In experiments on Eu2B5O9Cl (Pnn2), the volume is 12.28 Å³/atom (diffraction). We ran r2SCAN on hilgardite-type Eu₂B₅O₉Cl and found that its mean atomic volume is 12.3 A^3/atom.
When IrTi₃Se₆ (R-3, rhombohedral) is calculated with r2SCAN, the mean atomic volume is 19.7 A^3/atom.
When Fe₃U₂Ge (P6₃/mmc, hexagonal) is calculated with MACE-MPA-0 (machine-learned potential), the mean atomic volume is 14.9 A^3/atom.
When MgSiN₂ (R3m, rhombohedral) is calculated with r2SCAN, the mean atomic volume is 10.8 A^3/atom.
We ran PET-OMat-S (machine-learned potential) on AuPdVTa₅ (Pm, monoclinic) (m/n superlattice, m = 2, n = 2) and found that its mean atomic volume is 17.2 A^3/atom.
We ran r2SCAN+rVV10 on Bi₂Ga₂Y₅ (Cmce, orthorhombic) and found that its mean atomic volume is 27.3 A^3/atom.
When ordered InAs₀.₇₅Sb₀.₂₅ (Pmm2, orthorhombic) is calculated with LDA, the mean atomic volume is 29.1 A^3/atom.
When EuPd3B (Pm-3m) is measured, the volume is 14.78 Å³/atom (diffraction). We ran r2SCAN+rVV10 on EuPd3B (Pm-3m) and found that its mean atomic volume is 16.1 A^3/atom.
When Al₃AgCo₂ (P4/mmm, tetragonal) is calculated with PBEsol, the mean atomic volume is 12.8 A^3/atom.
When KDyMgBr6 (P-31c) is calculated with r2SCAN+rVV10, the mean atomic volume is 33.2 A^3/atom.
When C24Cl16N2 (P21/c) is calculated with rVV10, the mean atomic volume is 17.3 A^3/atom.
We ran r2SCAN+U on FeLi₄O₄ (P-1, triclinic) and found that its mean atomic volume is 9.8 A^3/atom.
When SnAg₂Mg (P4/mmm, tetragonal) is calculated with LDA, the mean atomic volume is 18.2 A^3/atom.
When BiZn₂Au₂ (I4/mmm, tetragonal) is calculated with r2SCAN, the mean atomic volume is 19.5 A^3/atom.
We ran r2SCAN on GaFe₆ (R-3m, rhombohedral) and found that its mean atomic volume is 11.9 A^3/atom.
When LaCuAl (P-62m) is calculated with r2SCAN, the mean atomic volume is 21.4 A^3/atom.
When Ir₃Nb₃Ge₂Si (P-62m, hexagonal) is calculated with PET-OMat-S (machine-learned potential), the mean atomic volume is 15.6 A^3/atom.
We ran r2SCAN on PtY (P6₃/mmc, hexagonal) and found that its mean atomic volume is 23.5 A^3/atom.
We ran r2SCAN on CaI₂ (Pnma, orthorhombic) and found that its mean atomic volume is 42.4 A^3/atom.
When Rb₄P₂Se₉ (C2/c, monoclinic) is calculated with r2SCAN+rVV10, the mean atomic volume is 32.0 A^3/atom.
We ran PET-OMat-S (machine-learned potential) on MoPb2 (I4/mcm) and found that its mean atomic volume is 23.3 A^3/atom.
We ran PBEsol on AlPdMg₂ (P4/mmm, tetragonal) (-2.4% strain applied along the [100] axis) and found that its mean atomic volume is 16.7 A^3/atom.
We ran r2SCAN on Li4MgGe (P6/mmm) and found that its mean atomic volume is 16.4 A^3/atom.
When Ga₃AsSb₂ (I-4m2, tetragonal) is calculated with optB88-vdW, the mean atomic volume is 28.4 A^3/atom.
When half-Heusler TiIrSb (F-43m) is calculated with r2SCAN, the mean atomic volume is 19.3 A^3/atom.
We ran r2SCAN on PbCoLaN (P4/nmm, tetragonal) and found that its mean atomic volume is 19.4 A^3/atom.
When Au₆SrGe₂ (C2/m, monoclinic) is calculated with r2SCAN, the mean atomic volume is 20.9 A^3/atom.
We ran r2SCAN on ordered Ba₀.₈Sr₀.₂SnO₃ (P4/mmm, tetragonal) and found that its mean atomic volume is 14.0 A^3/atom.
We ran r2SCAN on YSi₂N₃ (Cmcm, orthorhombic) and found that its mean atomic volume is 12.4 A^3/atom.
We ran LDA on Ti₄SiC₂Sb (P-6m2, hexagonal) and found that its mean atomic volume is 13.2 A^3/atom.
We ran r2SCAN on Ga2SiTe (I-42d) and found that its mean atomic volume is 25.8 A^3/atom.
We ran HSE06 on ordered CuGaTe₀.₅Se₁.₅ (C2, monoclinic) and found that its mean atomic volume is 23.5 A^3/atom.